DFT results

* C14H16Cu2N8S4 [P-1], at 0.5 GPa: r2SCAN+D3(BJ) a-axis lattice constant 7.115 Å, length of lattice vector b 8.274 Å, c-axis lattice parameter 8.730 Å, D_calc 2.007 g/cm3, avg. NN distance rNN 1.224 Å, shortest bond length from C to its first coordination sphere 1.079 Å; vs lab value: C14H16Cu2N8S4 (P-1): a = 7.668, b = 8.251, c = 8.861 Å (100 K, X-ray diffraction, on the paper's own axes)
* CaZn₃Al intermetallic [#107]: DFT-PBEsol frequency of the lowest Γ-point optical mode (negative values denote imaginary frequencies) 63.07 cm-1
* Fe₃NiPd₁₂ intermetallic [#123]: DFT (r2SCAN) closest Fe–Pd contact distance 2.69 Å, Pd–Pd nearest-neighbor distance 2.72 Å, closest Ni–Pd contact distance 2.73 Å
* Cs₂NbBr₄F₂ [#12]: r2SCAN+rVV10 Bader volume averaged over Cs sites 37.2 Å3, Bader volume averaged over Nb sites 12.3 Å3, Bader volume averaged over Br sites 39.0 Å3, Bader volume averaged over F sites 17.7 Å3